{"compound": "hafnium oxide (100) [Pca21] on top of scandium nitride (100) [Fm-3m]", "method": "r2SCAN+rVV10", "work of separation [J/m²]": 1.89, "shortest distance across [Å]": 2.04, "interface dipole [eV]": 1.90}
{"compound": "indium aluminum phosphide (InAl2P3)", "space_group": "Cc", "method": "r2SCANh", "formation energy [eV per atom]": -0.64}
{"compound": "Ba4La2Ti3Nb2O18", "space_group": "R-3m", "method": "r²SCAN", "calculated band gap [eV]": 2.74}
{"compound": "Zn-Ga-Al compound Zn2GaAl", "space_group": "R-3m", "method": "r2SCAN+rVV10, from the Fermi surface", "mean plasma frequency [eV]": 9.59}
{"compound": "CuAl0.625In0.375S2", "space_group": "I-42d", "system": "random solid solution", "method": "HSE", "calculated band gap with spin-orbit coupling [eV]": 2.15, "calculated gap bowing [eV]": 1.10}
{"compound": "Ca4GeN4", "space_group": "P21/c", "system": "electrons", "method": "r2SCAN with spin–orbit coupling", "Seebeck coefficient at 300 K (doping 1e+18 per cm³) [μV/K]": -373, "Seebeck coefficient at 300 K (doping 1e+19 per cm³) [μV/K]": -186, "Seebeck coefficient at 300 K (doping 1e+20 per cm³) [μV/K]": -58}
{"compound": "Ti-Rh-Ir compound Ti6RhIr", "space_group": "Cmmm", "method": "r²SCAN", "plasma frequency [eV]": 3.42, "rms Fermi velocity [×10⁵ m/s]": 3.57, "resistivity times mean free path [×10⁻¹⁶ Ω m²]": 16.1, "lowest plasma frequency [eV]": 3.02, "highest plasma frequency [eV]": 3.74, "resistivity times mean free path along best axis [×10⁻¹⁶ Ω m²]": 13.3}
{"compound": "zinc sulfide (ZnS)", "space_group": "P3m1", "method": "r²SCAN", "elastic constant (C11) [GPa]": 132, "elastic constant (C12) [GPa]": 57.9, "elastic constant (C13) [GPa]": 45.2, "elastic constant (C33) [GPa]": 147, "elastic constant (C44) [GPa]": 30.8, "elastic constant (C14) [GPa]": -8.0}
{"compound": "KBBr4", "space_group": "Pmn21", "method": "r2SCAN+rVV10", "quadrupole coupling size (B) [MHz]": 0.050, "highest NQR line (B) [MHz]": 0.026}
{"compound": "copper titanium selenide (Cu2TiSe3)", "space_group": "C2/m", "system": "Ce on the Cu site, 4i site at (0.04, 0, 0.16), under the growth conditions most favorable for the defect", "method": "r2SCAN with HSE06 band edges", "remark": "further charges may be stable", "formation energy with Fermi level in mid gap [eV]": 1.67}
{"compound": "SiGe", "space_group": "P21", "system": "under uniaxial strain of -3% in the [100] direction, other dimensions fixed", "method": "r²SCAN", "remark": "without LO-TO splitting", "highest zone-center phonon frequency [cm⁻¹]": 491, "experimental value": "Si0.5Ge0.5 (diamond-type random alloy, Fd-3m): highest zone-centre phonon = 490 cm⁻¹ (film, 300 K, Raman scattering)"}
{"compound": "C12H30IN6NaO6", "space_group": "R-3", "method": "r2SCAN+rVV10", "energy above hull [meV/atom]": 134, "cohesive energy [eV/atom]": 4.19, "density [g/cm³]": 1.74, "formation energy with spin-orbit coupling [eV/atom]": -0.425}
{"compound": "Hf2TiSe3Te3", "space_group": "P3m1", "method": "HSE06+D3(BJ)", "lowest optical phonon at the zone centre (negative if imaginary) [cm⁻¹]": 25.05}
{"compound": "scandium cobalt silicide (Sc6Co2Si)", "space_group": "Immm", "method": "r²SCAN", "calculated band gap [eV]": 0.00}
{"compound": "Sn2P2S6", "space_group": "Pc", "method": "r2SCAN+rVV10", "rms displacement at 298 K (S, a) [Å]": 0.126, "rms displacement at 298 K (S, b) [Å]": 0.131, "rms displacement at 298 K (S, c) [Å]": 0.129}
{"compound": "RbAcS2", "space_group": "R-3m", "method": "r2SCAN+rVV10 shifted to the HSE06 gap", "refractive index at long wavelengths": 2.05, "electronic permittivity": 4.22, "refractive index at 589 nm": 2.13, "birefringence at long wavelengths": 0.086, "birefringence at 589 nm": 0.103, "Abbe number": 18}